First-principles data

| crystal | space group | case | theory | result | experimental value |
|---|---|---|---|---|---|
| Y3Ni5Si | Imma | - | DFT (r2SCAN) | resistivity times mean free path along worst axis 27.3 ×10⁻¹⁶ Ω m² | - |
| HfZr2Pd4P4 | Pm | - | DFT (r2SCAN) | field gradient Vzz (Hf) 11.6 ×10²¹ V/m²; field gradient's asymmetry (Hf) 0.72; quadrupole coupling size (Hf) 948 MHz; highest NQR line (Hf) 192 MHz | - |
| Mn₁₃Fe₂(0 1 1̄) slab | P1̄ | - | DFT (r2SCAN) | surface energy 1.68 J/m² | - |
| Ca₄Zr₃TaN₈ | R3̄m | Hf replacing Zr, 1 of 6 replaced | DFT (PBEsol) | substitution energy -0.14 eV | - |
| La₅O₂NS₄(2 0 1) slab | C2/m | S-terminated, with N beneath | DFT (r2SCAN) | surface energy 0.69 J/m² | - |
| Tl2SnTeO6 | P-31c | - | r2SCAN+rVV10 | energy above hull 0.0 meV/atom; cohesive energy 4.10 eV/atom; density 7.25 g/cm³; formation energy with spin-orbit coupling -1.286 eV/atom | - |
| Ca3Sn2S7 | P63 | - | r2SCAN+rVV10 | gap slope with pressure 28.7 meV/GPa; calculated gap slope with log volume -1.30 eV; calculated least direct gap slope with log volume -1.39 eV; hydrostatic bulk modulus 45.4 GPa | - |
| BaSrTi₂N₄ | P4mm | - | DFT (r2SCAN) | distance to the next valence band 0.00 eV | - |
| BaCuScS₃ | Cmcm | - | Boltzmann equation in r2SCAN | share of the lattice thermal conductivity that is tunnelling between modes at 300 K by the Boltzmann equation in r2SCAN 6.00 %; ratio of the best direction's lattice thermal conductivity to the worst's at 300 K by the Boltzmann equation in r2SCAN 1.82; lattice thermal conductivity in its worst direction at 300 K by the Boltzmann equation in r2SCAN 2.37 W/(m K); mean width of the phonons, as a share of their frequency, at 300 K by the Boltzmann equation in r2SCAN 2.20 %; mean lattice thermal conductivity at 300 K by the Boltzmann equation in r2SCAN 3.15 W/(m K) | - |
| Nb₃VC₂N₂ | R3̄m | - | DFT (PBEsol) | volume 10.3 Å³ per atom | - |
| HfZr12Al3 | P4/mmm | - | DFT (r2SCAN) | energy of formation -0.20 eV per atom | - |
| TiAu₂ | I4/mmm | - | DFT (PBEsol) | density of states within about 0.2 eV of the Fermi level 0.613 states/eV per atom; mean Fermi velocity 2.071 10⁵ m/s; spin polarisation near the Fermi level 32.69 %; largest spin moment on one atom 0.209 μB | - |
| Na₂CdPdCl₆ | P1 | - | r2SCAN+rVV10 | electron mass (at 6° from b) 2.3 m_e; electron mass (at 14° from [1−11]) 5.2 m_e; electron mass (at 24° from [10−1]) 35 m_e | - |
| Pb₂Cu(OH)₄Cl₂ | P4mm | - | r2SCAN+rVV10 | volume 14.3 Å³ per atom | volume 14.63 Å³/atom (diffraction) |
| La₃IrAu | Pnma | - | DFT (r2SCAN) | states at the Fermi level per eV per atom of its element (La 5d) 1.10; states at the Fermi level per eV per atom of its element (La 4f) 0.11; states at the Fermi level per eV per atom of its element (Ir 5d) 0.16; states at the Fermi level per eV per atom of its element (Au 5d) 0.062 | - |
| Mg₅Ag₆ | Immm | - | DFT (r2SCAN) | interband ε2 (0.5 eV) 109; interband ε2 (0.75 eV) 68; interband ε2 (1 eV) 35; interband ε2 (1.25 eV) 24; interband ε2 (1.5 eV) 18; interband ε2 (2 eV) 11 | - |